According to r2SCAN, tetragonal BaSn₄Te₅ in I4/mmm, tetragonal has a theoretical band gap of 0.6 eV.
At the HSE06 level, wurtzite ZnO in P6₃mc, hexagonal shows a theoretical band gap of 2.6 eV. In the lab, it shows a band gap of 3.2 eV (300 K).
At the HSE06 level, trigonal Sr₂OF₂ in P3̄m1, trigonal shows a theoretical band gap of 5.9 eV.
At the r2SCAN+rVV10 level, cubic YAuSb in F4̄3m, cubic shows a theoretical band gap of 0.0 eV.
According to HSE06, tetragonal NaCuO in I4/mmm, tetragonal has a theoretical band gap of 2.7 eV.
At the PBE+U level, Co3O5 in P-1 shows a theoretical band gap of 0.6 eV.
According to r2SCAN, orthorhombic AcScO₃ in Pnma, orthorhombic has a theoretical band gap of 4.6 eV.
According to HSE06@PBE, cubic antiperovskite K₃AuO has a theoretical band gap of 1.9 eV.
According to HSE03, rhombohedral LaYCr₂O₆ in R3, rhombohedral has a theoretical band gap of 4.1 eV.
According to GW (G0W0 from r2SCAN), tetragonal Cs₄PdPb₄ in I4̄, tetragonal (start: r²SCAN) has a theoretical band gap of 0.6 eV.
According to r2SCAN, rhombohedral AgNO₃ in R3c, rhombohedral has a theoretical band gap of 2.2 eV.
According to HSE06, tetragonal AlAsS₄ in I4̄, tetragonal has a theoretical band gap of 2.5 eV.
At the HSE06 level, orthorhombic BaInAlSe₄ in I222, orthorhombic shows a theoretical band gap of 3.3 eV.
At the HSE06@PBE level, rhombohedral CdCN₂ in R3̄m, rhombohedral (P = 10 GPa) shows a theoretical band gap of 3.5 eV.
According to PBEsol, tetragonal Ag₂InGaTe₄ in I4̄, tetragonal has a theoretical band gap of 0.2 eV. In experiments on AgGa0.5In0.5Te2 (alloy, I-42d), the band gap is 1.16 eV (film, 295 K, optical absorption edge).
According to GFN1-xTB (tight binding), orthorhombic ordered W₀.₂₅Mo₀.₇₅S₂ in Pmm2, orthorhombic (+3% (010) biaxial strain) (remark: doubtful: it relaxed to a cell whose proportions differ from the given one's by over 8%) has a theoretical band gap of 0.6 eV.
According to GW (G0W0 from LDA), marcasite FeS₂ in Pnnm, orthorhombic (P = 5 GPa) (remark: doubtful: the step to a band edge, which was taken from another method's bands, may not hold here) has a theoretical band gap of 0.6 eV.
According to HSE06, rhombohedral Si₇H₁₀ in R3, rhombohedral has a theoretical band gap of 3.9 eV.
According to DD-r2SCANH with spin-orbit coupling, tetragonal AgReO₄ in I4₁/amd, tetragonal has a theoretical band gap of 5.4 eV.
According to r2SCANh, monoclinic LiAs₅O₁₂ in P2₁/m, monoclinic has a theoretical band gap of 4.5 eV.
According to HSE06, AsSI in P21/c has a theoretical band gap of 2.6 eV.
According to r2SCAN, ThPb in Fm-3m has a theoretical band gap of 0.0 eV.
At the HSE06 level, hexagonal Li₂CuAs in P6₃/mmc, hexagonal shows a theoretical band gap of 0.0 eV.
At the GW (G0W0 from PBE) level, orthorhombic ordered AlSe₀.₅S₀.₅ in Pmn2₁, orthorhombic shows a theoretical band gap of 2.7 eV.
At the r2SCAN level, TiOBr2 in P4/mmm shows a theoretical band gap of 0.8 eV.
At the PBE0 level, B2 CsBr (P = 2 GPa) shows a theoretical band gap of 6.5 eV. As measured, CsBr (CsCl type, Pm-3m) at ambient pressure has a band gap of 7.3 eV (mostly low-temperature values).
According to HSE06@PBE, cubic Li₂S (P = 5 GPa) has a theoretical band gap of 4.3 eV.
At the r2SCAN level, B2 MgAu shows a theoretical band gap of 0.0 eV.
At the r2SCAN+rVV10 level, NaCl-type GdBi shows a theoretical band gap of 0.0 eV.
At the PBE level, hexagonal K₃Cl₂I in P6̄m2, hexagonal (P = 4 GPa) shows a theoretical band gap of 3.6 eV.
According to HSE06, rhombohedral Li₂SiTeO₆ in R3, rhombohedral has a theoretical band gap of 5.6 eV.
According to HSE06, tetragonal K₂LiLuBi₂ in P4̄m2, tetragonal has a theoretical band gap of 1.7 eV.